First-principles data

We ran PBEsol on Ni6SiB2 (Immm) and found that its B_0 is 246 GPa.
We ran r2SCAN+U on Lu3CuO6 (P-1) and found that its B_0 is 167 GPa.
We ran r2SCAN on CaPd7Sb2 (I4/mmm) and found that its B_0 is 121 GPa.
We ran r2SCAN on V5WN6 (P-62m) and found that its B_0 is 363 GPa.
When TaTiCo6 (I4mm) (1 + 1 superlattice) is calculated with MACE-MPA-0 (machine-learned potential), the B_0 is 196 GPa.
We ran HSE06 on LaRh2B2N (I4/mmm) and found that its B_0 is 215 GPa.
We ran r2SCAN on ZrTiO4 (P2/c) and found that its B_0 is 202 GPa. In the lab, ZrTiO4 (columbite-type (alpha-PbO2), disordered cations, Pbcn) shows a bulk modulus of 144 GPa (ceramic, 300 K, high-pressure x-ray diffraction).
When C7H11MnN2O4P (P21) is calculated with r2SCAN+rVV10, the B_0 is 23 GPa.